| crystal | symmetry | case | method | remark | result | observed |
|---|---|---|---|---|---|---|
| Mg1 Mo3 O6 | No. 8 | - | HSE06 hybrid DFT | - | calculated minimum direct band gap 1.15 eV | - |
| Be1 Cd2 S1 Te2 | No. 186 | - | PET-OMat-S+D3(BJ) (machine-learned potential) | - | min. optical phonon freq. at Γ (imag. as negative) 13.78 cm^-1 | - |
| La4Ni3O8 | I4/mmm | C substituting for O (site 1 of 3), 1 in 16 | PBEsol+DMFT | - | maximum PM-phase persistent d-shell moment 0.615 Bohr magnetons; maximum instantaneous local moment of a d shell 1.194 Bohr magnetons | - |
| Ti5 W1 | No. 155 | fixed WAl5 cell | DFT (PBEsol) | - | min. optical phonon freq. at Γ (imag. as negative) 76.82 cm^-1 | - |
| GaAl3N3Sb | P3m1 | - | HSE06 hybrid DFT | doubtful: it includes the strain energy of another functional's geometry | formation energy -0.94 eV per atom | - |
| Ag6 Ge1 O8 S1 | No. 141 | - | r2SCAN meta-GGA | - | volume 13.9 A^3/atom | volume = 14.42 Å³/atom (diffraction) |
| Fe2 Mn2 Ni1 | No. 8 | - | HISS | - | calculated energy gap 0.00 eV | - |
| Cs5 F2 H3 | No. 12 | ε_biax = -1.2% in the (001) plane | r2SCAN meta-GGA | - | min. optical phonon freq. at Γ (imag. as negative) 36.41 cm^-1; orientationally averaged electronic relative permittivity εr,∞ 2.664; direction-averaged n(0) 1.632 | - |